half-Heusler LiZnAs (F-43m) by DFT-LDA → calculated minimum direct energy gap 0.761 eV [experiment: band gap = 1.51 eV (300 K, optical absorption edge)]
InS, nanosheet, two layers, turned 180°, S over a hollow by r²SCAN+D3(BJ) → calculated minimum direct energy gap 1.757 eV
SiC (Imm2), -4.5% biaxial strain in the (001) plane by GFN1-xTB (tight binding) → calculated minimum direct energy gap 0.644 eV [experiment: unstrained SiC (cubic, F-43m): smallest direct gap = 6.0 eV (300 K)]
InGaSeTe (R3m), -1% biaxial strain in the (0001) plane by DFT-LDA (remark: doubtful: the gap is so narrow that the bands may be crossed or inverted) → calculated minimum direct energy gap 0.041 eV
α-LiAlO2, -1.5% uniaxial strain along [0001], other dimensions held by RPBE → calculated minimum direct energy gap 6.172 eV
HP3-SiS2 by GW (G0W0 from PBE) → calculated minimum direct energy gap 4.356 eV
zinc-blende AlP (F-43m), +2.4% uniaxial strain along [001] by GW (G0W0 from PBE) → calculated minimum direct energy gap 4.080 eV [experiment: unstrained AlP (F-43m): smallest direct gap = 3.62 eV]
ZrTiO4 (P2/c), +2.4% biaxial strain in the (001) plane, other dimensions held by DFT (PBE) → calculated minimum direct energy gap 2.632 eV [experiment: unstrained ZrTiO4 (alloy, Pbcn): band gap = 3.65 eV (diffuse reflectance at room temperature)]
alpha-SnSe (Pnma) by rVV10 → calculated minimum direct energy gap 0.853 eV [experiment: smallest direct gap = 1.05 eV (orthorhombic layered Pmcn, 300 K, polarised white-light reflection/transmission)]
zincblende ZnSe (F-43m), +2% uniaxial strain along [001], other dimensions held by DFT-LDA → calculated minimum direct energy gap 0.990 eV [experiment: unstrained ZnSe (F-43m): band gap = 2.71 eV (direct)]
tetragonal SrC2 (I4/mmm), -1% uniaxial strain along [110] by PBE0@PBE → calculated minimum direct energy gap 4.460 eV
cubic BAs (F-43m) by GW (G0W0 from PBEsol) → calculated minimum direct energy gap 4.100 eV [experiment: smallest direct gap = 4.12 eV (298 K, ellipsometry)]
CsAu (Pm-3m), at 3 GPa by PBE0 → calculated minimum direct energy gap 1.779 eV
K2PtBr4 (P4/mmm), +1% biaxial strain in the (001) plane by DFT-LDA → calculated minimum direct energy gap 1.288 eV
CaC2-type BaO2, +2.4% biaxial strain in the (001) plane by r2SCAN meta-GGA → calculated minimum direct energy gap 2.621 eV
cubic CdF2 by HSE06@PBE → calculated minimum direct energy gap 5.624 eV [experiment: smallest direct gap = 8.4 eV]
BaSrTi2O6 (Fm-3m), at 20 GPa by HSE03 → calculated minimum direct energy gap 3.165 eV [experiment: BaSrTi2O6 (alloy, Pm-3m): smallest direct gap = 3.96 eV (film, optical transmittance)]
rhombohedral perovskite KNbO3 by HSE06@PBE → calculated minimum direct energy gap 4.827 eV
cubic HgF2, at 3 GPa by PBE0@PBE → calculated minimum direct energy gap 3.727 eV
Na2TeO3 (Pma2), +0.75% uniaxial strain along [100] by DFT (PBEsol) → calculated minimum direct energy gap 3.182 eV
NaCl-type KI(001) slab, 7.2 Å film by DFT (PBE) → calculated minimum direct energy gap 3.972 eV [experiment: bulk KI (rocksalt, Fm-3m): band gap = 6.0 eV]
cubic Li3Sb by PBE+SOC → calculated minimum direct energy gap 2.242 eV [experiment: Li3Sb (Fm-3m): smallest direct gap = 3.1 eV (film, optical)]
cubic BaF2 (Fm-3m), at 6 GPa by PBE+D3(BJ) → calculated minimum direct energy gap 7.224 eV [experiment: BaF2 (fluorite, Fm-3m) at ambient pressure: smallest direct gap = 11.0 eV (single crystal, Γ15-Γ1 interband transition, above exciton peak, reflection spectra)]
zincblende ZnS, +3% biaxial strain in the (001) plane by GW (G0W0 from PBE) → calculated minimum direct energy gap 3.123 eV [experiment: unstrained ZnS (zincblende, F-43m): band gap = 3.68 eV (300 K)]
InGaS2 (R3m), sheet, 1 layer by DFT (PBEsol) → calculated minimum direct energy gap 2.059 eV
HgZn2S3 (I-4m2) by GLLB-SC → calculated minimum direct energy gap 2.024 eV
ceria (CeO2) (Fm-3m), +1.5% biaxial strain in the (001) plane, other dimensions held by HSEsol → calculated minimum direct energy gap 3.493 eV [experiment: unstrained CeO2 (cubic fluorite, Fm-3m): smallest direct gap = 3.27 eV (powder, UV-vis absorption)]
beta-AgI (P63mc) by revTPSS → calculated minimum direct energy gap 1.572 eV [experiment: band gap = 2.8 eV (wurtzite, 300 K)]
WMoTe4 (P-3m1), +1.6% biaxial strain in the (0001) plane, other dimensions held by HSE06@PBE → calculated minimum direct energy gap 1.319 eV
KO3Cl phase II (R3m) by HSE06 hybrid DFT → calculated minimum direct energy gap 6.689 eV [experiment: KO3Cl (P21/m): band gap = 8.0 eV (reflection and photoemission yield spectra)]
LiScS2 (R-3m), at 8 GPa by HSE06 hybrid DFT → calculated minimum direct energy gap 3.566 eV
sulvanite-type Cu3VSe4 by HSE06 hybrid DFT → calculated minimum direct energy gap 2.144 eV